{"formula": "Mg2Ge3O8", "sg": "#12", "case": "temperature: 300", "xc": "Boltzmann equation in the hybrid HSE06", "HSE06-BTE ⟨κl⟩ at 300 K [W m-1 K-1]": 18.77, "phonon thermal conductivity κph in the direction where it is lowest, from the Boltzmann equation with HSE06 at 300 K [W m-1 K-1]": 14.12, "ratio of κL along the most conductive direction to that along the least conductive at 300 K (Boltzmann transport, HSE06)": 1.70, "mean frequency-normalised phonon linewidth at 300 K from HSE06 Boltzmann transport [%]": 1.40, "coherence fraction κC/κL at 300 K (HSE06, BTE) [%]": 3.00}
{"formula": "non-crystalline O-Sn (33.3 at.% Sn, balance O)", "case": "Va_Sn defect, averaged over sites", "xc": "HSE06", "remark": "this method failed its lab check; a learned potential made the glass", "effective Hubbard correlation energy U of the defect in the -3 charge state [eV]": -0.65}
{"formula": "nickel orthogermanate", "sg": "#227", "case": "biaxial ε∥ = -2%, (001) plane", "xc": "PBEsol", "lowest zone-center optical phonon frequency (negative if imaginary) [cm^-1]": 158.7}
{"formula": "baddeleyite (zirconium oxide)", "case": "Mg_Zr–N_O center", "xc": "HSE06", "E(+3/+2) - E_VBM [eV]": 1.41, "E_CBM - E(+3/+2) [eV]": 3.80, "E(+2/+1) - E_VBM [eV]": 2.14, "E_CBM - E(+2/+1) [eV]": 3.07, "E(+1/0) - E_VBM [eV]": 2.38, "donor ionization energy (+1/0) [eV]": 2.83}
{"formula": "Ca2YAg intermetallic", "sg": "#99", "case": "(110) surface, 12.9 Å slab", "xc": "HSE06", "remark": "doubtful: it includes the strain energy of another functional's geometry", "surface energy per unit area [J/m2]": 0.6}
{"formula": "SrAgRhF6", "sg": "P312", "xc": "r2SCAN", "elastic stiffness C11 [GPa]": 90.1, "elastic stiffness C12 [GPa]": 68.3, "elastic stiffness C13 [GPa]": 51.4, "elastic stiffness C33 [GPa]": 56.2, "elastic stiffness C44 [GPa]": 26.9, "elastic stiffness C15 [GPa]": 2.9}
{"formula": "hexagonal cadmium(II) selenide", "xc": "r2SCAN+rVV10", "average linear thermal expansion coefficient at 200 K [ppm/K]": 2.6, "average linear thermal expansion coefficient at 300 K [ppm/K]": 3.2, "average linear thermal expansion coefficient at 400 K [ppm/K]": 3.4, "average linear thermal expansion coefficient at 500 K [ppm/K]": 3.5, "average linear thermal expansion coefficient at 700 K [ppm/K]": 3.6, "average linear thermal expansion coefficient at 1000 K [ppm/K]": 3.6, "measured": "linear thermal expansion coefficient = 3.8 10⁻⁶/K (300 K)"}
{"formula": "EuV2Al20", "sg": "Fd-3m", "xc": "r2SCAN", "atomic volume [Å³/atom]": 16, "measured": "volume = 16.85 Å³/atom (diffraction)"}
{"formula": "magnesium zinc oxide (Mg2ZnO3)", "sg": "#9", "xc": "r2SCAN", "remark": "signs depend on the cell's orientation", "piezoelectric charge constant (d31) [pC/N]": 2.8, "piezoelectric charge constant (d32) [pC/N]": 2.8, "piezoelectric charge constant (d33) [pC/N]": -5.6, "piezoelectric charge constant (d35) [pC/N]": 0.2}
{"formula": "HfTiO4", "sg": "I-4m2", "case": "electrons", "xc": "HSE06 + SOC", "Seebeck coefficient at 600 K and a carrier concentration of 1e+18 cm⁻³ [uV/K]": -636, "Seebeck coefficient at 600 K and a carrier concentration of 1e+19 cm⁻³ [uV/K]": -438, "Seebeck coefficient at 600 K and a carrier concentration of 1e+20 cm⁻³ [uV/K]": -243, "Seebeck coefficient at 600 K and a carrier concentration of 1e+21 cm⁻³ [uV/K]": -69}
{"formula": "Mg2VN3", "sg": "Cmc21", "case": "Mo on V's site, in the growth that favours it most", "xc": "r2SCAN with HSE06 band edges", "remark": "further charges may be stable", "energy of defect formation with the Fermi level at the gap centre [eV]": 0.10}
{"formula": "Ba5B4O10F2", "sg": "#15", "xc": "r2SCAN", "energy spacing of the two uppermost valence bands [eV]": 0.00}
{"formula": "Sc6Co5Cu intermetallic", "sg": "#71", "xc": "r2SCAN", "atomic volume [Å³/atom]": 16}
{"formula": "lead platinum sulfide (PbPtS)", "sg": "#198", "case": "temperature: 600, bands: hse06, carriers: holes, doping: 19", "xc": "AMSET without the carriers' screening of phonons (r2SCAN's bands fitted to HSE06's, with spin-orbit coupling)", "p-type carrier mobility at 600 K computed with AMSET [cm²/(V s)]": 184, "second-best-axis μp at 600 K computed with AMSET [cm²/(V s)]": 184, "ratio of POP to total scattering rate for holes in the pristine crystal at T = 600 K [%]": 86, "inverse hole lifetime due to polar phonons in the impurity-free crystal at 600 K [per ps]": 24.1, "hole mobility at p = 10¹⁹ cm⁻³ and 600 K (AMSET) [cm²/(V s)]": 170, "AMSET-predicted p-type electrical conductivity at a carrier density of 10¹⁹ cm⁻³ and T = 600 K [S/cm]": 365}
{"formula": "Nb5C4N", "sg": "R3m", "xc": "r2SCAN with the coupling to phonons", "r2SCAN Sommerfeld coefficient [mJ/(mol K²)]": 17.14}
{"formula": "cubic BaF2(111) on a hexagonal PbI2(0001) [4H polytype] substrate", "xc": "r2SCAN+rVV10", "interfacial work of separation [J/m2]": 0.274, "minimum interfacial distance [Å]": 3.59, "interfacial dipole energy [eV]": -0.169}